Calculated properties

With r2SCAN+rVV10, we obtain for C₁₂H₇Br₂N (space group P2₁, monoclinic) a CBM effective mass of 8.40 m0. With r²SCAN, we obtain for Cu₃PdY₄ (space group Pmm2, orthorhombic) an average Bader volume of Y of 17.4 Å³, an average Bader volume of Pd of 28.9 Å³ and an average Bader volume of Cu of 25.2 Å³. Calculations on Mg₁₁NiY (space group C2/m, monoclinic) with r²SCAN yield a Drude plasma frequency of 4.38 eV, a r.m.s. Fermi speed of 5.54 ×10⁵ m/s, a λ × ρ0 of 15.5 ×10⁻¹⁶ Ω m², a minimum plasma energy ħω_p of 4.26 eV, a maximum plasma frequency of 4.58 eV and a ρλ product along the best axis of 15.0 ×10⁻¹⁶ Ω m². Calculations on C12H8CdN10S2 (space group Aea2) with r2SCAN+rVV10 yield a m*_DOS,h of 15 m0, an effective DOS Nv (T = 300 K) of 1.4e+21 cm⁻³ and a splitting of the top two valence bands of 0.00 eV. With r2SCAN+rVV10 with HSE06 band edges, we obtain for the tantalum disulfide (0001)/MgTe₂O₅(110) interface (remark: this method failed a lab check: a barrier's change between two metals on one substrate) a φBn of 2.97 eV and a φBp of 0.301 eV. Calculations on MgHgSi2P4 (space group I-4) with r²SCAN yield an elastic constant C11 of 125 GPa, an elastic constant C12 of 59.7 GPa, an elastic constant C13 of 66.1 GPa, an elastic constant C33 of 108 GPa, an elastic constant C44 of 55.8 GPa and an elastic constant C66 of 52.8 GPa. Calculations on the (011) facet of CsS₄SiTb (space group P2₁2₁2₁, orthorhombic) (terminated by S (out of 3 S) over a half layer of Tb, S, Si, 2 S (out of 3 S) and Cs) with r2SCAN+rVV10 (remark: 4f levels left out) yield an energy of occupied surface states above the valence band maximum of 0.29 eV and a mean in-plane tensile surface stress of 0.1 N/m. Calculations on BaI₄Mg (space group I4₁/a, tetragonal) with r2SCAN+rVV10 yield a formation energy from the elements of -1.61 eV per atom. With r²SCAN, we obtain for the (100) facet of Ga₂MgRu₂ (space group P4/mbm, tetragonal) (terminated by a half layer of Mg over Ga) a γ_surf of 1.49 J/m2. Calculations on amorphous Zn80Hf20 oxide with r2SCAN+rVV10 (remark: a learned potential made the glass) yield a material density of 6.540 g/cm^3, a Young's modulus (Y) of 98.133 GPa, an avg. CN of cations of 4.570, a mean bond length of 2.013 Å and a formation energy per atom of -2.101 eV per atom. With r2SCAN with HSE06 band edges, we obtain for Se on S's site in KNbS2 (space group P63/mmc) (in the growth that favours it most) a defect formation energy of the 0 charge state for EF at the valence band edge of 0.62 eV. With r2SCAN + spin-orbit coupling, we obtain for Ga₂Ni₃Pt₃ (space group Pmmm, orthorhombic) a MAE per unit volume of 1.19 MJ/m³, a magnetocrystalline anisotropy energy of 0.26 meV per magnetic atom, an anisotropy field of 14 T, a magnetic hardness parameter √(K/(μ₀M_s²)) of 5.93 and a spin-only magnetisation of 0.21 T. Calculations on AcPd₂Si₂ (space group C2/c, monoclinic) with r2SCAN, from the Fermi surface yield a mean free-carrier plasma frequency ωpl of 3.68 eV. With r²SCAN, we obtain for Ba5SrAu5 (space group C2/m) an elastic constant C44 of 7.5 GPa, an elastic constant C55 of 15.4 GPa, an elastic constant C66 of 7.3 GPa, an elastic constant C15 of -5.3 GPa, an elastic constant C25 of -0.3 GPa and an elastic constant C35 of 5.9 GPa. With r²SCAN, we obtain for cubic pyrochlore Cd₂O₇Re₂ a net magnetization of 0.00 μB/atom. Calculations on Ag₃NiS₈Sb₃ (space group R3̄m, rhombohedral) with r²SCAN yield an average Bader volume of Ag of 17.9 Å³, an average Bader volume of Ni of 10.9 Å³, an average Bader volume of Sb of 18.7 Å³ and an average Bader volume of S of 23.6 Å³. Calculations on Cl₄I₂K₂Tc (space group C2/m, monoclinic) with r2SCAN+rVV10 yield a Tc-site μ_spin magnitude (incl. SOC) of 2.07 μB. With r2SCAN+rVV10, we obtain for amorphous C71H15Si14 at 2.812 g/cm³ (remark: a learned potential made the glass; the glass is under strong stress) a harmonic cV at 100 K of 0.135 J/g·K, a harmonic cV at 150 K of 0.284 J/g·K, a harmonic cV at 200 K of 0.445 J/g·K, a harmonic cV at 250 K of 0.604 J/g·K, a harmonic cV at room temperature of 0.753 J/g·K and a harmonic cV at 400 K of 1.01 J/g·K. With r²SCAN, we obtain for Al₅C₃N (space group P6₃mc, hexagonal) (+2% biaxial strain in (0001), no Poisson relaxation) a calculated smallest valence-to-conduction band gap at the same k-point of 1.919 eV. Calculations on the (011̄2) facet of In₂N₃Ti₅ (space group R3̄m, rhombohedral) with r²SCAN yield a γ_surf of 1.54 J/m2. Calculations on CuF₁₂K₄Ni₃ (space group I4/mmm, tetragonal) with r2SCAN+U yield a fluorine 2p occupation number per atom of 5.8 and a centroid of the occupied F 2p PDOS (E_VBM = 0) of -3.40 eV. Calculations on Ca2Mg2As2O (space group C2/m) with HSE06 yield a calculated electronic band gap of 1.99 eV. With WC, we obtain for SiTi (space group Cmmm, orthorhombic) (+1.5% strain along [001], no Poisson relaxation) a DOS within ~0.2 eV of EF of 0.553 states/eV per atom and an average vF of 4.246 10⁵ m/s. Calculations on Ga₂MnS₄ (space group Pm, monoclinic) with HSE06 yield a calculated electronic band gap of 2.25 eV. In experiments on Ga2MnS4 (I-4), the band gap is 3.47 eV (single crystal, in the basal plane, spectroscopic ellipsometry). With DD-RSH-CAM, we obtain for V_{H} in CsH₃Mg (space group R3̄m, rhombohedral) (Wyckoff position 18h (0.14, 0.86, 0.56)) (remark: further charges may be stable) a trap level Et − Ev (1+/0) of 3.66 eV, a trap depth Ec − Et (1+/0) of 1.35 eV, a trap level Et − Ev (0/1−) of 4.85 eV and a trap depth Ec − Et (0/1−) of 0.16 eV. Calculations on Bi₅La₂Rh₃ (space group Cmc2₁, orthorhombic) with r2SCAN+rVV10 yield a La 5d contribution to N(EF) in states per eV per La atom of 0.29, a La 4f contribution to N(EF) in states per eV per La atom of 0.073, a Rh 4d contribution to N(EF) in states per eV per Rh atom of 0.42, a Bi 6s contribution to N(EF) in states per eV per Bi atom of 0.058 and a Bi 6p contribution to N(EF) in states per eV per Bi atom of 0.28. Calculations on the (100) surface of Zn2Si2AsP3 (space group C2) (ending in half a plane of AsP over ZnSi) with r²SCAN yield a γ_avg of 1.16 J/m2, an energy separation of unfilled surface states below the conduction-band bottom of 0.61 eV and an average isotropic surface stress (positive = tensile) of 1.5 N/m. With r²SCAN, we obtain for Gd₂MoO₅ (space group C2/m, monoclinic) a calculated electronic band gap of 0.30 eV. Calculations on Cr₂Se₄Ti (space group Cm, monoclinic) with r²SCAN (remark: metallic, and in good metals electrons carry most of the heat) yield a bulk modulus divided by modulus of rigidity of 1.87, a longitudinal sound velocity of 4.59 km/s, a shear wave velocity of 2.56 km/s, a vm of 2.85 km/s, a characteristic Debye temperature Θ of 311 K and a minimal lattice thermal conductivity (k_min) of 0.73 W/(m·K). With r²SCAN, we obtain for Cu₂Pd₅Ta (space group I4/mmm, tetragonal) a closest Pd–Cu contact distance of 2.61 Å, a nearest-neighbour spacing d(Pd–Pd) of 2.74 Å and a closest Ta–Pd contact distance of 2.74 Å. Calculations on Ga₄Ru₅Ta (space group P4/mmm, tetragonal) with r²SCAN yield a Drude plasma frequency of 5.09 eV, a r.m.s. Fermi speed of 5.05 ×10⁵ m/s, a λ × ρ0 of 12.0 ×10⁻¹⁶ Ω m², a minimum plasma energy ħω_p of 2.90 eV, a maximum plasma frequency of 5.89 eV and a ρλ product along the best axis of 9.10 ×10⁻¹⁶ Ω m². With r²SCAN, we obtain for Ba2Zn3Se5 (space group Cm) a volume per atom of 27.7 Å³ per atom.